Calculated properties

| Crystal | Symmetry | Case | Theory | Remark | Result | measured |
|---|---|---|---|---|---|---|
| CsUZrTe5 | No. 51 | - | r2SCAN+rVV10 | - | elastic stiffness constant C11 70.9 GPa; elastic stiffness constant C12 11.7 GPa; elastic stiffness constant C13 15.3 GPa; elastic stiffness constant C22 34.5 GPa; elastic stiffness constant C23 11.9 GPa; elastic stiffness constant C33 48.9 GPa | - |
| CaLa2Zn | No. 99 | - | PET-MAD-S 1.6 (machine-learned potential) | without LO-TO splitting | highest optical phonon frequency at Γ 152 cm-1 | - |
| LiAuH2 | No. 166 | -1.5% [0001] uniaxial strain | DFT (PBEsol) | - | ΔE vs. the undeformed cell 0.693 meV/atom; σ_uniaxial (tensile > 0) -1.446 GPa | - |
| CsSmZnTe3 | No. 63 | - | r2SCAN+rVV10 | - | elastic stiffness constant C44 5.9 GPa; elastic stiffness constant C55 17.4 GPa; elastic stiffness constant C66 15.8 GPa | - |
| Ta4Nb7 | No. 2 | -1.5% isotropic strain within the (001) plane | LDA (VWN) | - | average DOS within approximately ±0.4 eV of the Fermi level 1.410 states/eV per atom | - |
| Co3Ni7 | No. 12 | - | r2SCAN meta-GGA | - | average partial charge on cobalt by Bader partitioning 0.19 e; average partial charge on nickel by Bader partitioning -0.08 e | - |
| Mg2CdZnSe4 | Cm | +1.6% biaxial strain in the (001) plane, other dimensions held | DFT (PBEsol) | - | lowest zone-centre optic mode frequency (negative when imaginary) 45.30 cm-1; average ε∞ 5.975; long-wavelength index of refraction (isotropic average) 2.444 | - |
| YScAg2Ge2 | No. 156 | - | r2SCAN meta-GGA | metallic, and in good metals electrons carry most of the heat | K/μ 1.90; longitudinal elastic wave velocity (vl) 4.78 km/s; transverse wave speed cT 2.66 km/s; Debye sound velocity vD 2.96 km/s; Debye characteristic temperature 325 K; glass limit of κ_lat 0.76 W m-1 K-1 | - |
| C54 TiGe2 | No. 70 | +3% [100] uniaxial strain | SevenNet-0 (machine-learned potential) | - | volume per atom 16.3 Å3/atom | unstrained TiGe2 (Fddd): volume = 15.97 Å³/atom (diffraction) |
| LaCu3Al2 | No. 191 | - | HSE12s | - | volume per atom 17.5 Å3/atom | - |
| Sc4Rh2Au | No. 166 | - | r2SCAN meta-GGA | - | absorption cross section per particle volume (C_abs/V) for a small sphere immersed in water, 400 to 700 nm 19 μm²/μm³; absorption cross section per particle volume (C_abs/V) for a small sphere immersed in water, 700 to 1350 nm 5.8 μm²/μm³ | - |
| BaSrPtGe | No. 160 | (11-20) facet, 11.0 Å thin film | DFT-LDA | - | average DOS within approximately ±0.2 eV of the Fermi level 0.823 states/eV per atom | - |